{"compound": "SrUO2(TeO3)2", "space_group": "No. 12", "method": "HSE06", "theoretical Eg^dir [eV]": 4.15, "theoretical band gap including spin-orbit coupling [eV]": 3.93, "theoretical min. direct gap (incl. SOC) [eV]": 3.93}
{"compound": "RbPbTiCl6", "space_group": "No. 1", "method": "r2SCAN+U+rVV10", "net spin moment [μB/atom]": 0.11}
{"compound": "tetragonal NaGdW2O8", "space_group": "No. 82", "method": "r²SCAN", "energy above the convex hull [meV per atom]": 0.0, "energy of cohesion [eV/atom]": 6.37, "theoretical density [g/cm^3]": 7.25, "formation energy per atom including spin-orbit coupling [eV/atom]": -2.716}
{"compound": "Ge2OF2", "space_group": "No. 12", "system": "holes", "method": "HSE06 with spin–orbit coupling", "Seebeck coefficient S at T = 600 K and doping concentration 1e+18 cm⁻³ [μV/K]": 722, "Seebeck coefficient S at T = 600 K and doping concentration 1e+19 cm⁻³ [μV/K]": 524, "Seebeck coefficient S at T = 600 K and doping concentration 1e+20 cm⁻³ [μV/K]": 327, "Seebeck coefficient S at T = 600 K and doping concentration 1e+21 cm⁻³ [μV/K]": 140}
{"compound": "MnRh2IrS8", "space_group": "No. 10", "method": "HSE06", "maximum magnitude of the atomic-sphere moment μ(Mn) [μB]": 1.45, "maximum magnitude of the atomic-sphere moment μ(Rh) [μB]": 0.16, "maximum magnitude of the atomic-sphere moment μ(S) [μB]": 0.15}
{"compound": "Sc2S", "space_group": "P-3m1", "system": "+3.6% uniaxial strain along [1-100], other dimensions held", "method": "HSE06", "min. optical phonon freq. at Γ (imag. as negative) [1/cm]": 167.4}
{"compound": "C6H6IKO4S", "space_group": "No. 14", "method": "r2SCAN+rVV10", "volume [Å³/atom]": 12.7, "expt.": "volume 13.53 Å³/atom (296 K, diffraction)"}
{"compound": "Ag3TaS4", "space_group": "No. 215", "system": "F incorporated on the S sublattice (F_S)", "method": "r2SCAN+rVV10 with HSE06 band edges", "ZPL (h⁺ capture at q = 0) [eV]": 1.66, "structural relaxation energy after a defect of charge 0 captures a hole [eV]": 0.66, "mean phonon energy of the q → q + 1 hole-capture transition with q = 0 [meV]": 24, "Huang–Rhys factor (lower bound) for hole capture in the 0 charge state": 27.2, "classical activation energy for non-radiative capture of a hole by the defect with charge 0 [eV]": 0.38, "luminescence peak if a centre of charge 0 captures a hole radiatively [eV]": 1.00}